Calculated properties

trigonal YAgAu₂Al₂ (P-3m1)
functional: r²SCAN
principal component of the electric field gradient at the yttrium site: -1.83 ×10²¹ V/m²
ηQ(Y): 0.00
ηQ(Ag): 0.00
principal component of the electric field gradient at the aluminum site: 2.14 ×10²¹ V/m²
ηQ(Al): 0.00

tetragonal In₃AlP₄ (I-42m)
functional: HSEsol, of the electrons alone, at long wavelengths
birefringence: 0.009
n: 2.936

rhombohedral TiCo₃ (R-3m)
functional: r²SCAN
density of electronic states at εF: 0.80 per eV per atom

YbCmSe3 (Cmcm)
functional: HSE
calculated Eg: 0.89 eV

Ta3O7F (Cmmm)
functional: r2SCANh, of the electrons alone, at long wavelengths
birefringence: 0.374
n: 2.190

tetragonal Pd₂AlBi (P4/mmm)
functional: r²SCAN
hyperbolic window width: 0.00 eV
average interband dielectric loss factor ε″ over the 800–2500 nm band: 26

Al₄₂.₈₆N₁₄.₂₉O₄₂.₈₆ glass (at.%), oxygen vacancy (V_{O}), site-averaged
functional: HSE
remark: this method failed its lab check in oxides; a learned potential made the glass; often metastable
(0/−1) charge transition level above the VBM: 4.72 eV
(0/−1) charge transition level below the CBM: -0.15 eV
(−1/−2) charge transition level above the VBM: 4.60 eV
(−1/−2) charge transition level below the CBM: -0.03 eV
(0/−2) charge transition level above the VBM: 4.66 eV
(0/−2) charge transition level below the CBM: -0.09 eV

alpha-BiB₃O₆ (C2)
functional: r²SCAN
stiffness coefficient c11: 214 GPa
stiffness coefficient c12: 67.6 GPa
stiffness coefficient c13: 66.1 GPa
stiffness coefficient c22: 46.5 GPa
stiffness coefficient c23: 10.5 GPa
stiffness coefficient c33: 132 GPa

monoclinic CoGeO₃
functional: HSE
high-frequency dielectric constant ε∞: 3.67
n: 1.92
birefringence: 0.053
optical reflectivity at photon energies below Eg: 0.099
electronic contribution to the polarizability: 6.23 Å³ per formula unit

orthorhombic SmCrS₃ (Pnma)
functional: r²SCAN
largest sphere-integrated spin magnetic moment (4f moments omitted): 2.70 μB
energy of the lowest competing magnetic order relative to the lowest altermagnetic order: -4.7 meV per magnetic atom

monoclinic Ag₈Au₂Ga (C2/m)
functional: r²SCAN
n(Ag 4d) per atom summed over filled states: 9.9
normalized first moment of the occupied Ag 4d projected density of states about EF: -4.86 eV
n(Au 5d) per atom summed over filled states: 9.8
normalized first moment of the occupied Au 5d projected density of states about EF: -4.33 eV
n(Ga 4s) per atom summed over filled states: 1.5
normalized first moment of the occupied Ga 4s projected density of states about EF: -6.30 eV

HoPdBi (F-43m), holes
functional: r2SCAN + spin-orbit coupling
remark: The undoped crystal's own electrons and holes change the coefficient by 10 μV/K or more up to 10¹⁹ per cm³ at 300 K, up to 10²⁰ at 600 K and up to 10²⁰ at 900 K, and the second set's often at heavier doping and lower temperature too. Those values, of which some even have their sign reversed, hang on the gap, and on giving electrons and holes the same relaxation time. In the DFT code and without spin-orbit coupling, HSE06 gives these bands a gap of 0.15 eV
S at carrier concentration 1e+18 cm⁻³ and T = 900 K: -41 μV K⁻¹
S at carrier concentration 1e+19 cm⁻³ and T = 900 K: -26 μV K⁻¹
S at carrier concentration 1e+20 cm⁻³ and T = 900 K: 81 μV K⁻¹

Zr3Ir on AlN(000-1)
functional: r2SCAN with HSE06 band edges
remark: this method failed its lab check
Schottky barrier to the conduction band: 1.36 eV
Schottky barrier to the valence band: 4.25 eV

tetragonal Zr₂Ga (I4/mcm)
functional: optB88-vdW
lattice parameter a: 6.694 Å
c: 5.438 Å
lab value: a = 6.712, c = 5.443 Å (CuAl2 type)

tetragonal Ta₂TiWCo₈ (P-4m2), 4 GPa
functional: N12
net spin moment: 0.16 μB/atom

hexagonal Sr₃PdAl₃Si₂ (P-62m)
functional: r²SCAN
partial DOS of Sr 4d states at EF per eV and Sr atom: 0.32
partial DOS of Pd 4d states at EF per eV and Pd atom: 0.13
partial DOS of Al 3p states at EF per eV and Al atom: 0.45
partial DOS of Si 3p states at EF per eV and Si atom: 0.35

orthorhombic Ba₂BiSnTe₅ (Cmc2₁)
functional: r2SCAN+rVV10
mean Bader atomic volume of barium: 29.1 Å3
mean Bader atomic volume of bismuth: 28.0 Å3
mean Bader atomic volume of tin: 26.2 Å3
mean Bader atomic volume of tellurium: 44.6 Å3

hexagonal La₃LuBeS₇ (P6₃)
functional: r²SCAN
energy above the hull (EAH): 95 meV atom⁻¹
atomization energy per atom: 5.56 eV atom⁻¹
theoretical density: 4.82 g/cc

Ca8IrPd2 (C2/m), 193Ir Mössbauer spectrum
functional: r²SCAN
chemical isomer shift of Ir relative to iridium metal: 1.94 mm/s

monoclinic Ca₂Ge₃O₈ (C2/m), conduction-band electrons
functional: HSE06 + spin-orbit coupling
S at carrier concentration 1e+18 cm⁻³ and T = 600 K: -463 μV K⁻¹
S at carrier concentration 1e+19 cm⁻³ and T = 600 K: -269 μV K⁻¹
S at carrier concentration 1e+20 cm⁻³ and T = 600 K: -103 μV K⁻¹

tetragonal EuZn (P4/mmm)
functional: PBEsol+SOC
net spin moment: 0.00 μB/atom

Fe2PtAl (P4/mmm)
functional: r²SCAN
minimum Fe–Fe interatomic distance: 2.57 Å
closest Pt–Al contact distance: 2.57 Å

monoclinic Rb₂KNpCl₆ (P2₁/c)
functional: HSE
calculated Eg: 3.82 eV

triclinic C₂₈H₁₅N₅ (P-1), 1.5 GPa
functional: HSE06+D3(BJ)
remark: doubtful
calculated minimum direct energy gap: 0.442 eV

monoclinic Ba₃Cu₆SiGe₂ (C2/m)
functional: GGA-PBEsol
DOS near EF (about ±0.4 eV): 0.438 states/eV per atom

monoclinic Li₂CoSnS₄ (Pc), evaluated at temperature T = 300 K
functional: r²SCAN
upper cut-off frequency enclosing 50% of the integrated spectral thermal conductivity κ(ω): 42 cm^-1
upper cut-off frequency enclosing 90% of the integrated spectral thermal conductivity κ(ω): 101 cm^-1

rhombohedral Sb₅O₆Cl₃ (R-3)
functional: HSE
calculated Eg: 4.58 eV

cubic MgY₃C (Pm-3m)
functional: r²SCAN
remark: without LO-TO splitting
top zone-centre optical mode: 256 cm^-1

hexagonal Zr₂RuGa₃ (P6₃/mmc)
functional: r²SCAN
bare plasma frequency ωpl: 2.40 eV
vF,rms: 2.59 ×10⁵ m/s
product of electrical resistivity ρ and carrier mean free path λ: 25.5 ×10⁻¹⁶ Ω m²
minimum unscreened plasma frequency: 1.91 eV
highest plasma frequency ωp in any direction: 3.14 eV
ρ0λ along the best axis: 18.0 ×10⁻¹⁶ Ω m²

orthorhombic ZnCuAl (Ama2)
functional: GGA-PBEsol
bulk modulus K: 113 GPa

hexagonal CdZnSSe (P6₃mc), constrained to the MgZnSSe lattice
functional: M05-2X
calculated Eg: 4.80 eV
lab value: Cd0.5Zn0.5S0.5Se0.5 (wurtzite, P63mc): band gap = 2.45 eV (film, 300 K, optical transmission)

VSn2PtSe8 (P3m1), +1.6% uniaxial strain along [0001]
functional: LDA
DOS near EF (about ±0.4 eV): 0.384 states/eV per atom
spin polarization near EF: 55.49 %
maximum local spin moment: 1.399 μB